According to DFT-r2SCAN, Mn3Zn2Ge5 [Cmcm] has a mass density of 6.10 g/cc, a signed distance to the hull of all other phases (positive above) of 107 meV atom⁻¹, a cohesive energy of 3.19 eV per atom and an electronic density of states at the Fermi level N(E$_{F}$) of 0.32 per eV per atom.
At the r2SCAN+rVV10 with HSE06 band edges level, N$_\text{Te}$ in monoclinic Al$_{2}$Te$_{5}$ [C2/m, No. 12] (site 4i at 0.18 0 0.61, in the growth that favours it most) shows a charge-state 0 formation energy (E$_{F}$ at the VB maximum) of 2.44 eV and a charge-state -1 formation energy (E$_{F}$ at the VB maximum) of 2.46 eV.
According to r2SCAN+rVV10, tetragonal Mg$_{3}$SnSe$_{4}$ [I$\bar{4}$2m, No. 121] (remark: elastically unstable) has an elastic constant C$_{11}$ of 53.9 GPa, an elastic constant C$_{12}$ of 41.2 GPa, an elastic constant C$_{13}$ of 41.6 GPa, an elastic constant C$_{33}$ of 50.2 GPa, an elastic constant C$_{44}$ of -12.4 GPa and an elastic constant C$_{66}$ of 3.2 GPa.
At the DFT-r2SCAN level, tetragonal ScZn$_{2}$Al$_{2}$ [I4/mmm, No. 139] shows a ρ × λ (worst axis) of 38.1 ×10⁻¹⁶ Ω m².
According to DFT-r2SCAN, orthorhombic RhSbO$_{4}$ [Cmmm, No. 65] has an onset of interband transitions of 1.89 eV, an absorptance averaged over the solar spectrum in the opaque limit of 80 %, a daylight transmittance of a 10 nm film of 75 %, a hyperbolic spectral bandwidth Δ(ħω) of 0.00 eV and an interband ε$_{2}$ averaged over 800–2500 nm of 0.08.
At the DFT-r2SCAN level, monoclinic ordered ScZr$_{0.5}$Ti$_{0.5}$P$_{2}$ [P2/m, No. 10] shows a plasma energy of 4.42 eV, an rms Fermi velocity ⟨v_F²⟩^(1/2) of 5.30 ×10⁵ m/s, an interconnect figure of merit ρλ of 14.3 ×10⁻¹⁶ Ω m², a plasma frequency along the direction where it is lowest of 4.20 eV, a Drude plasma energy (maximum over directions) of 4.68 eV and a resistivity × MFP along the best axis of 13.2 ×10⁻¹⁶ Ω m².
At the rev-vdW-DF2 level, cubic PdGa [Pm$\bar{3}$m, No. 221] shows a density of states within about 0.2 eV of the Fermi energy of 0.325 states/eV per atom and an average Fermi velocity of 8.975 10⁵ m/s.
At the DFT-r2SCAN level, orthorhombic Nb$_{4}$Mo$_{3}$Rh [Pmmm, No. 47] shows a 450 nm reflectance of 56 %, a 550 nm reflectance of 64 %, a 633 nm reflectance of 70 % and a 650 nm reflectance of 71 %.
At the DFT-r2SCAN level, monoclinic Mg$_{5}$ScS$_{6}$ [C2/m, No. 12] shows a cell volume per atom of 18 A^3/atom.
At the r2SCAN+SOC level, orthorhombic ordered Rb$_{0.25}$K$_{0.5}$Na$_{0.25}$H [Cmcm, No. 63] shows a valence-band spin splitting Δ$_{v}$ of 0.00 meV, a spin-splitting coefficient α$_{VB}$ of 0.00 eV Å, a SOC-induced conduction-band spin splitting of 0.00 meV and a spin-splitting strength α in the conduction band of 0.00 eV Å.
According to r2SCAN+U, CaMnSi2O6 [C2/c] has a maximum on-site magnetic moment of 4.22 μ_B, a magnetic polarization J of 0.00 T and an energy of the lowest non-ferromagnetic order relative to the ferromagnetic state of -8.6 meV per magnetic atom.
At the DFT-r2SCAN level, Ti2Ni2PdPtAl2 [P-4m2] shows a plasma energy of 3.95 eV, an rms Fermi velocity ⟨v_F²⟩^(1/2) of 3.17 ×10⁵ m/s, an interconnect figure of merit ρλ of 10.6 ×10⁻¹⁶ Ω m², a plasma frequency along the direction where it is lowest of 3.94 eV, a Drude plasma energy (maximum over directions) of 3.97 eV and a resistivity × MFP along the best axis of 10.5 ×10⁻¹⁶ Ω m².
According to AM05, tetragonal HfZr$_{2}$GeO$_{8}$ [I$\bar{4}$2m, No. 121] has a cell volume per atom of 11 A^3/atom.
According to DFT-r2SCAN, PrLuO$_{3}$ perovskite has a bulk modulus B of 158 GPa.
At the DFT-HSE06 level, monoclinic CaCo$_{2}$GeO$_{6}$ [C2/m, No. 12] (temperature: 300) shows a component of the lattice thermal conductivity tensor along c at 300 K (DFT-HSE06, BTE) of 8.55 W/m·K.
According to r2SCAN+rVV10, a-Si–Mg–B–O–N (28.4 at.% Si, 10.9 at.% Mg, 2.5 at.% B, 32 at.% O and 26.2 at.% N) (remark: a learned potential made the glass) has a speed of sound (longitudinal) of 7.64 km/s and a shear sound velocity of 4.36 km/s.
At the DFT-r2SCAN level, orthorhombic Fe$_{2}$NiB [Pnma, No. 62] shows an average Bader volume of Fe of 10.0 Å3, an average Bader volume of Ni of 10.9 Å3 and an average Bader volume of B of 8.1 Å3.
According to r2SCAN+rVV10, tetragonal Ag$_{4}$HfTe$_{4}$ [I$\bar{4}$2m, No. 121] has an electron effective mass of 0.73 m_e.
At the DFT-HSE06 level, CsLa2AgTe4 [Cmcm] shows a calculated energy gap of 1.6 eV.
At the r2SCAN+rVV10 level, YIr$_{2}$(111) deposited on Pt$_{3}$Si(110) shows a W$_{sep}$ of 4.42 J m-2, a shortest nearest-neighbour distance across the interface of 2.36 angstrom and a Φ(YIr$_{2}$) − Φ(Pt$_{3}$Si) of -1.68 eV.
According to mBJ, monoclinic Cu$_{2}$CdSiS$_{2}$Se$_{2}$ [C2, No. 5] has a hole conductivity effective mass (directional harmonic mean) of 0.759 m_e.
At the GW (G0W0@HSE06) level, Bi2Cu2O2TeS [P4mm] shows a renormalisation factor Z at the valence-band maximum of 0.78 and a QP weight at the CBM of 0.80.
According to DFT-HSE06, Al$_\text{Ge}$ in diamond-cubic Ge has a (-/0) acceptor level above the valence band of 0.01 eV and a (-/0) acceptor level below the conduction band of 0.75 eV. Measurements on Ge (Fd-3m) find a defect level above the valence band of 0.01 eV (for Al, acceptor, substitutional). Measurements on Ge (diamond, Fd-3m) find a defect level above the valence band of 0.0102 eV (for Al, acceptor).
At the optPBE-vdW level, monoclinic Lu$_{2}$ScSn$_{3}$O$_{6}$ [C2/m, No. 12] shows a cell volume per atom of 17 A^3/atom.
According to DFT-r2SCAN, oP10-FeB$_{4}$ (+3% uniaxial strain along [010]) has a calculated energy gap of 0.0 eV. As measured, unstrained FeB4 (Pnnm) has a band gap of 0 eV (a metal, no gap).
According to HSE06+SOC, n-type conduction in rhombohedral AgAu$_{3}$S$_{2}$ [R$\bar{3}$m, No. 166] has a Seebeck coefficient at 600 K and a carrier concentration of 1e+18 cm⁻³ of -474 μV/K, a Seebeck coefficient at 600 K and a carrier concentration of 1e+19 cm⁻³ of -286 μV/K, a Seebeck coefficient at 600 K and a carrier concentration of 1e+20 cm⁻³ of -147 μV/K and a Seebeck coefficient at 600 K and a carrier concentration of 1e+21 cm⁻³ of -93 μV/K.
At the r2SCAN+U+rVV10 level, triclinic Cu(NO$_{3}$)$_{2}$ [P$\bar{1}$, No. 2] shows a mass density of 2.74 g/cc and a signed distance to the hull of all other phases (positive above) of 43 meV atom⁻¹.
At the DFT-r2SCAN level, monoclinic MgPt$_{2}$Au$_{8}$ [C2/m, No. 12] shows a plasma energy of 5.85 eV, an rms Fermi velocity ⟨v_F²⟩^(1/2) of 7.99 ×10⁵ m/s, an interconnect figure of merit ρλ of 12.2 ×10⁻¹⁶ Ω m², a plasma frequency along the direction where it is lowest of 5.71 eV, a Drude plasma energy (maximum over directions) of 5.98 eV and a resistivity × MFP along the best axis of 11.9 ×10⁻¹⁶ Ω m².
At the DFT-r2SCAN level, orthorhombic NiCu$_{5}$Zn$_{2}$ [Pbam, No. 55] shows a L* (CIELAB colour) of 87, a CIELAB a* of -1, a yellowness (b*) of 8 and a C* value in CIELAB color space of 8.
According to r2SCAN+rVV10, monoclinic ordered Sc$_{2}$Te$_{2.5}$Se$_{0.5}$ [C2/m, No. 12] (remark: without LO-TO splitting) has an ω$_{max}$(Γ) of 273 cm-1.
At the r2SCAN+rVV10 level, K2NpPuBr8 [P-1] shows a magnetic polarization J of 0.24 T.
According to DFT-HSE06, neutral V$_\text{Ga}$ in tetragonal Fe$_{5}$GaAl$_{2}$ [I4/mmm, No. 139] (32-atom cell) has a density of states within about 0.4 eV of the Fermi energy of 0.326 states/eV per atom, an electron spin polarization in an energy window around E$_{F}$ of -30.76 %, a total spin magnetic moment of the cell of 50.45 μ_B and a maximum local spin moment of 2.924 μ_B.